First-principles data

| Compound | Space group | measured | Theory | Calculated energy band gap [eV] |
|---|---|---|---|---|
| HfSe₂ | No. 166 | HfSe2 (1T octahedral layered, P-3m1): band gap = 1.13 eV | SCAN+rVV10 | 0.65 |
| YZn3Sb3 | P63/mmc | - | vdW-DF-C09 | 0.00 |